Within HSE06 hybrid DFT, C7H10O4S2 [Cc] is found to have a computed least direct gap of 4.39 eV and a computed band gap with spin-orbit coupling of 4.36 eV.

Within r2SCAN+rVV10, KNpSn2Cl8 [P-1] is found to have a computed least direct gap of 1.92 eV and a computed band gap with spin-orbit coupling of 1.75 eV.

Cs3LaPm2Te6 [C2/m] was studied in HSE06 hybrid DFT (remark: 4f levels left out), where its computed least direct gap equals 2.47 eV, its computed band gap with spin-orbit coupling equals 1.71 eV and its computed least direct gap with spin-orbit coupling equals 2.35 eV.

LiCaRhH6 [F-43m] was studied in HSE06 hybrid DFT, where its computed least direct gap equals 4.78 eV and its computed band gap with spin-orbit coupling equals 4.02 eV.

Within HSE06, corrected for spin-orbit coupling, omeiite (OsAs2) [Pnnm] is found to have a computed least direct gap of 1.53 eV.

Within HSE06 hybrid DFT, LiTlPbCl6 [P-31c] is found to have a computed least direct gap of 2.88 eV, a computed band gap with spin-orbit coupling of 2.73 eV and a computed least direct gap with spin-orbit coupling of 2.77 eV.

HfZr2Pt4Sb4 [I-42m] was studied in HSE06 hybrid DFT, where its computed least direct gap equals 1.92 eV, its computed band gap with spin-orbit coupling equals 1.13 eV and its computed least direct gap with spin-orbit coupling equals 1.77 eV.

GdAtCl2 [C2/m] was studied in HSE06 hybrid DFT, where its computed least direct gap equals 4.08 eV and its computed band gap with spin-orbit coupling equals 3.16 eV.

Within HSE06 hybrid DFT, Tl2ZrTeO6 [R3] is found to have a computed least direct gap of 3.12 eV and a computed band gap with spin-orbit coupling of 3.04 eV.

Li2BaSiS4 [I-42m] was studied in HSE06 hybrid DFT, where its computed least direct gap equals 3.71 eV and its computed band gap with spin-orbit coupling equals 3.71 eV.

defect chalcopyrite magnesium gallium selenide was studied in HSE06 hybrid DFT, where its computed least direct gap equals 2.97 eV and its computed band gap with spin-orbit coupling equals 2.83 eV. Experiment gives it a band gap of 2.96 eV (defect chalcopyrite-like, tetragonal, powder, 300 K, UV-Vis-NIR diffuse reflectance).

Within HSE06 hybrid DFT, C2H12CuN8O8 [C2/c] is found to have a computed least direct gap of 3.08 eV.